Simulation summary

We ran PET-OMat-S (machine-learned potential) on Hf3NbC4 (R-3m) and found that its V/N is 12.2 Å³ per atom. When aluminium arsenide (ε_[001] = +4.5%, uniaxial) is calculated with DFT (PBEsol), the V/N is 23.3 Å³ per atom. In the lab, unstrained AlAs (F-43m) shows a volume of 22.67 Å³/atom (diffraction). We ran r2SCAN meta-GGA on osmium(IV) oxide (C2/m, monoclinic) and found that its V/N is 10.5 Å³ per atom. Measurements on OsO2 (P42/mnm) find a volume of 10.75 Å³/atom (diffraction). We ran r2SCAN+rVV10 on LaSiI (P-3m1, trigonal) and found that its V/N is 30.5 Å³ per atom.